According to r²SCAN, Pd3InSn2 (Cmcm, orthorhombic) has a DOS at the Fermi level of 0.44 per eV per atom.
At the r²SCAN level, CaNiAl3 (Pnma) shows a width of the hyperbolic frequency range of 0.00 eV and an average interband contribution to Im(ε) in the 800–2500 nm range of 42.
According to r2SCAN with spin–orbit coupling, LaYO3 (lanthanum yttriate) (P2_1/m, monoclinic) has a valence-band spin splitting of 0.00 meV, an α (VB spin splitting) of 0.00 eV Å, a spin splitting ΔCB of 0.00 meV and a spin-splitting coefficient αCB of 0.00 eV Å.
According to r²SCAN, Sc3InAlN5 (R3m) (-1.5% biaxial strain in the (10-10) plane) has a cell parameter along the c axis of 37.79 Å, a density ρ of 5.309 g/cm3, a ⟨dNN⟩ of 2.182 Å, a distance from indium to the closest atom in its first coordination shell of 2.265 Å, a longest In–neighbour distance in the first coordination sphere of 2.297 Å and an out-of-plane strain normal to (10-10) of 0.925 %.
According to a hybrid's calculation of manganese's light (HSE06 ΔSCF on r2SCAN+U's structure, scaled to measurement), ZnWO4 (P2/c) has an emission energy Eem of Mn²⁺ of 1.768 eV.
At the optB86b-vdW level, V2GeC MAX phase shows an elastic constant C33 of 288 GPa, an elastic constant C44 of 155 GPa and an elastic constant C66 of 84.4 GPa.
At the r2SCAN with HSE06 band edges level, TiN on top of In2AsP(110) (remark: this method failed a lab check: a barrier's change between two contacts on one III–V crystal; this method failed a lab check: a barrier's change between two nitrides or other such compounds on Si or Ge) shows an n-type Schottky barrier height of -0.153 eV and a p-type Schottky barrier height of 0.904 eV.
At the r²SCAN level, Sc2SbSe (Pnma, orthorhombic) shows a R(450 nm) of 36 %, a R(550 nm) of 36 %, a R(633 nm) of 32 % and a R(650 nm) of 32 %.